Calculated properties

When Pt4CuIn4 (P-6m2, No. 187) is calculated with DFT (r2SCAN), the atomic volume is 19.0 Å^3/atom.

When a random alloy of CaCu1.5Rh0.5Si2 (I4/mmm) is calculated with DFT (r2SCAN), the atomic volume is 16.2 Å^3/atom.

When GeWF6 (R-3, No. 148) is calculated with DFT (PBEsol), the atomic volume is 15.5 Å^3/atom.

We ran DFT (r2SCAN) on Yb4Si2O7S3 (I41/amd) and found that its atomic volume is 14.3 Å^3/atom. When it is measured, the volume is 13.87 Å³/atom (diffraction).

When CaBiCr2O6 (Pmn2_1, No. 31) is calculated with r2SCAN+U, the atomic volume is 11.1 Å^3/atom.

We ran DFT (r2SCAN) on SrCa2Zn4ON4 (R3m, No. 160) and found that its atomic volume is 13.0 Å^3/atom.

We ran hybrid DFT (HSE06) on TiNH (F-43m, No. 216) and found that its atomic volume is 8.3 Å^3/atom.

When alpha-TiAu is calculated with rev-vdW-DF2, the atomic volume is 16.8 Å^3/atom. In experiments on TiAu (Pm-3m), the volume is 17.23 Å³/atom (diffraction).

We ran DFT (r2SCAN) on BaCa2LaMnFeNb2O12 (Cc, No. 9) and found that its atomic volume is 12.7 Å^3/atom.

We ran rigid-ion Morse (force field) on Ba3ZrTi2O9 (Pmm2, No. 25) (at 3 GPa) (remark: doubtful) and found that its atomic volume is 13.3 Å^3/atom.

When holmium manganite (P6_3cm, No. 185) is calculated with vdW-DF2, the atomic volume is 13.1 Å^3/atom. In experiments on it, the volume is 12.43 Å³/atom (diffraction).

We ran DFT (r2SCAN) on Ba2SeO5 (Fmm2) and found that its atomic volume is 17.5 Å^3/atom.